Computed values

- C₆H₁₀BF₄N₃O₂ (P2₁): r²SCAN+rVV10 energy above hull 120 meV/atom, cohesive energy 4.75 eV/atom, density 1.86 g/cm³
- TlI (Fm-3m): PET-MAD-S 1.6 (machine-learned potential) (remark: without LO-TO splitting) highest zone-center phonon 53 cm-1 [experimental value: TlI (CsCl type, Pm-3m): zone-centre TO phonon = 53 cm⁻¹ (infrared absorption)]
- CaYPt₂ (P4/mmm): r²SCAN superconducting temperature at other mu star (0.10) 0.00 K, superconducting temperature at other mu star (0.16) 0.00 K
- CuCd₂GaSe₄ (I4̄): r²SCAN+rVV10 density 5.66 g/cm³, energy above competing phases 9 meV/atom, cohesive energy 3.21 eV/atom
- purple plague (AuAl₂) (Fm3̄m), Ru-on-Au substitution, 1/8 substitution: PET-OMat-S (machine-learned potential) substitution energy 0.02 eV
- Ba₂CoTiO₆ (C2/m): r²SCAN+U electron effective mass 39.00 m_e
- La2O2Te (I4/mmm), at 600 K: r²SCAN cubic forces at classical thermal displacements percent of harmonic 20, four phonon percent of heat carrying phonons scattering 20, tunnelling percent of conductivity 4
- Al₂PAs (R3̄m): PET-OMat-S (machine-learned potential) formation energy -0.27 eV/atom
- Au2Ag2Ga (P4/mbm), -3% uniaxial strain along [110], other dimensions held: GGA-PBEsol reflectance at 589 nm 77.37 %, refractive index at 589 nm 1.103, extinction coefficient at 589 nm 3.882, refractive index at 193 nm 1.254, extinction coefficient at 193 nm 1.442
- interface of Ga₀.₁₂₅In₀.₈₇₅As with In₀.₈₁₂₅Al₀.₁₈₇₅As₀.₃₇₅P₀.₆₂₅, (001) orientation, at the in-plane lattice constant of InAs: HSE06 + SOC electron barrier from the first layer into the second 0.524 eV, hole barrier from the first layer into the second 0.206 eV, theoretical first layer's gap 0.256 eV, theoretical second layer's gap 0.986 eV
- In2Ni2BiSb (P-4m2): HSE volume 20.7 Å³/atom
- C3H8ClNO2 (P212121): r²SCAN+rVV10 shifted to the HSE06 gap refractive index at long wavelengths 1.54, electronic permittivity 2.37, refractive index at 589 nm 1.55, birefringence at long wavelengths 0.018, birefringence at 589 nm 0.019, Abbe number 59
- MoPt2-type VPt₂: MACE-MPA-0 (a learned potential that was trained on PBE), at its own relaxed structure and not DFT's formation energy -0.54 eV/atom [experimental value: formation enthalpy = -111.6 kJ/mol (direct synthesis calorimetry at 1473 K)]
- MgHg₂Zn₃O₆ (P3m1): GGA-PBEsol lowest optical phonon at the zone centre (negative if imaginary) 11.85 cm⁻¹
- C₆H₄Ag₂N₈ (Pna2₁), Si-on-N substitution, lattice site 4a (0.15 0.28 0.47), host decomposition products as atomic reservoirs: r²SCAN+rVV10 with HSE06 band edges formation energy with Fermi level at valence band top (charge +1) 2.64 eV, formation energy with Fermi level at valence band top (charge 0) 3.58 eV, formation energy with Fermi level at valence band top (charge -1) 5.69 eV
- Hf₃VC₄ (Pm3̄m): WC density of states within about 0.2 eV of the Fermi level 0.335 states/eV per atom
- Sr₂Sc₂O₅ (P4/mmm): r²SCAN bulk modulus 123 GPa
- MAX-phase niobium gallium carbide: r²SCAN bulk modulus 188 GPa
- SrBiFeZrO6 (R3): GGA-PBEsol (remark: not the ground state) volume 13.1 Å³/atom
- Ir₃Te₂Se₄ (C2/m): r²SCAN nearest neighbours (Ir–Se) 2.51 Å, nearest neighbours (Ir–Te) 2.58 Å
- Ni₈Pd₆Cu (P1̄): r²SCAN volume 12.6 Å³/atom
- Sb2TeS2 (R3m): r²SCAN+rVV10 volume 26.9 Å³/atom
- RhIr₂Pt₂ (C2/m): r²SCAN mean Bader charge (Rh) 0.20 e, mean Bader charge (Ir) 0.05 e, mean Bader charge (Pt) -0.15 e
- RbIO₃ (112̄0) (R3m)/AlAs (110) (F4̄3m) heterojunction: r²SCAN+rVV10 with HSE06 band edges valence offset (film less substrate) -2.54 eV, conduction offset (film less substrate) -0.93 eV